Computed values

DFT-r2SCAN gives OsO2 (space group Pa-3) an Os 5d projected DOS at the Fermi level (states/eV per Os atom) of 0.92 and an O 2p projected DOS at the Fermi level (states/eV per O atom) of 0.17. DFT-r2SCAN predicts that CsAcTe₂O₆ (space group C2/c, monoclinic) has a tellurium 5s occupation number per atom of 1.2, a barycentre of the filled part of the Te 5s band referenced to the valence band edge Ev of -7.92 eV, a tellurium 5p occupation number per atom of 2.0, a barycentre of the filled part of the Te 5p band referenced to the valence band edge Ev of -3.75 eV, an oxygen 2p occupation number per atom of 4.9 and a barycentre of the filled part of the O 2p band referenced to the valence band edge Ev of -1.96 eV. WC predicts that NiPtCo₂Cu₂ (space group P4/mmm, tetragonal) has a V/N of 11.6 Å³ per atom. DFT-r2SCAN predicts that kagome FeSn (space group P6/mmm) has a L* of 78, a colour parameter a* of 0.00, a yellowness (b*) of 5 and a C*ab of 5. DFT-r2SCAN gives HfMgN₂ (space group I4₁/amd, tetragonal) a ΔHf of -1.70 eV atom⁻¹. r²SCAN+rVV10 predicts that a (210) slab of B1 sodium bromide (NaBr-terminated, with NaBr beneath, from the bulk band edges) has a surface EA of 1.63 eV. Experiment gives NaBr (Fm-3m) a surface electron affinity of 0.4 eV (experimental parameter quoted from the review by Poole et al.). DD-r²SCANH gives BeZn4Se2Te3 (space group Cm) (at 1 GPa) a calculated VBM–CBM gap of 2.54 eV. PET-MAD-S 1.6 (machine-learned potential) predicts that Zn₂Ti₆C (space group P4/mmm, tetragonal) has a bulk elastic modulus of 122 GPa. DFT-r2SCAN predicts that defect chalcopyrite manganese gallium selenide has an αV/3 at 100 K of 5.0 ppm/K, an αV/3 at 200 K of 7.6 ppm/K, an αV/3 at room temperature of 8.3 ppm/K, an αV/3 at 400 K of 8.6 ppm/K, an αV/3 at 500 K of 8.7 ppm/K and an αV/3 at 700 K of 8.9 ppm/K. DFT-r2SCAN gives ScCu₂YO₄ (space group P3̄m1, trigonal) a distance to the convex hull of 59 meV atom⁻¹, a cohesion energy of 5.96 eV atom⁻¹ and a mass density of 4.80 g/cc. DFT-r2SCAN gives Ga₂PdHf₂ (space group P4/mbm, tetragonal) a ΔHf of -0.69 eV atom⁻¹. DFT-r2SCAN predicts that Al₂Zn₂Cu₅ (space group C2/m, monoclinic) has a L* of 82, a colour parameter a* of 1, a yellowness (b*) of 1 and a C*ab of 2. DFT-r2SCAN predicts that ytterbium oxysulfide (space group P3̄m1, trigonal) has a calculated Eg (direct) of 0.08 eV and a calculated SOC-corrected band gap of 0.11 eV. DFT-r2SCAN predicts that Cm₃SiS₆Cl (space group P2₁, monoclinic) has a number of electrons in occupied 6d states per curium atom of 1.8, a number of electrons in occupied 5f states per curium atom of 7.1, a centre of the filled Cm 5f band with respect to the valence band maximum of -2.57 eV, a silicon 3p occupation number per atom of 2.1, a sulfur 3p occupation number per atom of 4.6 and a barycentre of the filled part of the S 3p band referenced to the valence band edge Ev of -2.25 eV. r²SCAN+rVV10 gives Zr₂MnTl₂S₆ (space group C2/m, monoclinic) a largest spin magnetic moment in an atom-centered sphere of 4.33 μ_B. DFT-HSE06 gives AlNi₆As (space group P4/mmm, tetragonal) a largest unsigned sphere-projected magnetic moment among nickel sites of 0.76 μ_B.